Simulation summary

compound & space group & case & functional & result & measured \\
\hline
α-Cs$_{3}$Sb$_{2}$Cl$_{9}$ & P321, no. 150 & - & AM05 & unit-cell parameter a 7.892 angstrom; lattice parameter c 9.384 angstrom & a = 7.633, c = 9.345 Å (diffraction) \\
Ba$_{3}$Y$_{4}$O$_{9}$ & R3, no. 146 & - & DFT (r2SCAN) & unit-cell parameter a 6.096 angstrom; lattice parameter c 25.44 angstrom; crystal density 5.546 g/cm3; average nearest-neighbor distance ⟨d$_{NN}$⟩ 2.311 angstrom; average nearest-neighbor distance around Y (CN = 6) 2.286 angstrom & a = 6.11, c = 25.187 Å (293 K, X-ray and neutron powder diffraction) \\
BaCu$_{3}$O$_{4}$ & Cmmm, no. 65 & - & DFT (r2SCAN) & unit-cell parameter a 5.508 angstrom; unit cell dimension b 10.97 angstrom; lattice parameter c 3.954 angstrom; crystal density 5.446 g/cm3; average nearest-neighbor distance ⟨d$_{NN}$⟩ 2.029 angstrom; average nearest-neighbor distance around Cu (CN = 4) 1.927 angstrom & a = 5.54, b = 10.97, c = 3.94 Å (diffraction, on the paper's own axes) \\
B$_{3}$NP$_{2}$ & Imm2, no. 44 & under uniaxial strain of -3% in the [010] direction & DFT (r2SCAN) & unit-cell parameter a 3.010 angstrom; unit cell dimension b 8.764 angstrom; lattice parameter c 4.276 angstrom; crystal density 3.191 g/cm3; average nearest-neighbor distance ⟨d$_{NN}$⟩ 1.713 angstrom; smallest first-neighbour distance of boron 1.563 angstrom & - \\
BaLa$_{2}$Ir & R$\bar{3}$m, no. 166 & biaxial ε$_{∥}$ = -1%, (0001) plane & DFT (r2SCAN) & unit-cell parameter a 4.249 angstrom; lattice parameter c 31.33 angstrom; crystal density 6.176 g/cm3; average nearest-neighbor distance ⟨d$_{NN}$⟩ 3.216 angstrom; smallest first-neighbour distance of iridium 2.872 angstrom; distance from Ir to its farthest first-shell neighbor 2.872 angstrom & - \\
Li2TaNb5O16 & P1 & - & DFT (r2SCAN) & unit-cell parameter a 5.028 angstrom; unit cell dimension b 7.457 angstrom; lattice parameter c 7.509 angstrom; crystal density 5.511 g/cm3; average nearest-neighbor distance ⟨d$_{NN}$⟩ 1.900 angstrom & - \\
CaGe$_{2}$P$_{2}$ & C2/m, no. 12 & - & rVV10 & unit-cell parameter a 6.708 angstrom; unit cell dimension b 3.878 angstrom; lattice parameter c 8.712 angstrom; crystal density 3.748 g/cm3; average nearest-neighbor distance ⟨d$_{NN}$⟩ 2.619 angstrom; average nearest-neighbor distance around P (CN = 3) 2.544 angstrom & - \\
RhAsSe & P2$_{1}$3, no. 198 & - & DFT (r2SCAN) & unit-cell parameter a 5.969 angstrom; crystal density 8.021 g/cm3; average nearest-neighbor distance ⟨d$_{NN}$⟩ 2.442 angstrom & RhAsSe (pyrite type, Pa-3): density = 8.16 g/cm³ (298 K, X-ray density) \\
Ni$_{3}$Au$_{4}$ & I4/mmm, no. 139 & moments aligned ferromagnetically & DFT-PBEsol & unit-cell parameter a 2.846 angstrom; lattice parameter c 24.46 angstrom; crystal density 16.15 g/cm3; average nearest-neighbor distance ⟨d$_{NN}$⟩ 2.557 angstrom & - \\
Y3AlN & Pm-3m & -1.6% biaxial strain in the (111) plane & DFT (r2SCAN) & unit-cell parameter a 4.732 angstrom; crystal density 4.826 g/cm3; average nearest-neighbor distance ⟨d$_{NN}$⟩ 2.556 angstrom; smallest first-neighbour distance of nitrogen 2.366 angstrom; distance from N to its farthest first-shell neighbor 2.366 angstrom; strain perpendicular to the (111) plane 0.825 % & - \\
CoPt$_{8}$ & I4/mmm, no. 139 & biaxial ε$_{∥}$ = +0.75%, (001) plane & DFT (r2SCAN) & unit-cell parameter a 8.369 angstrom; lattice parameter c 3.860 angstrom; crystal density 19.90 g/cm3; average nearest-neighbor distance ⟨d$_{NN}$⟩ 2.728 angstrom; smallest first-neighbour distance of platinum 2.715 angstrom; distance from Pt to its farthest first-shell neighbor 2.858 angstrom & - \\
Zr$_{3}$Zn$_{3}$N & Fd$\bar{3}$m, no. 227 & As$_\text{Zn}$ (6-fold site), substituted fraction x = 1/12 & DFT (r2SCAN) & unit-cell parameter a 12.11 angstrom; mean distance between the dopant and its 6 nearest neighbours 2.708 angstrom; relative change in mean atomic volume 0.706 % & - \\